DFT results

Within PET-MAD-S 1.6 (machine-learned potential), NbMo2Si6 (C222) is found to have an average volume per atom of 13.6 Å³ per atom. Within DFT-r2SCAN, CaAuAl4Ge2 (R-3m) is found to have an average volume per atom of 20.3 Å³ per atom. CsPF4 (C2) was studied in DFT-PBEsol, where its average volume per atom equals 20.8 Å³ per atom. Within DFT-PBEsol, LaTiNi (Pnma) is found to have an average volume per atom of 19.7 Å³ per atom. Within DFT-PBEsol, DySe (Fm-3m) is found to have an average volume per atom of 23.9 Å³ per atom. Within AM05, Ti (Pm-3n) is found to have an average volume per atom of 16.7 Å³ per atom. As measured, Ti (P63/mmc) has a volume of 17.66 Å³/atom (diffraction). Within DFT-r2SCAN, ScGaHfO5 (Pnma) is found to have an average volume per atom of 11.3 Å³ per atom. Within PET-MAD-S 1.6 (machine-learned potential), zincblende CdSe (F-43m) (+2% biaxial strain in the (110) plane) is found to have an average volume per atom of 29.4 Å³ per atom. Experiment gives unstrained CdSe (P63mc) a volume of 28.05 Å³/atom (diffraction).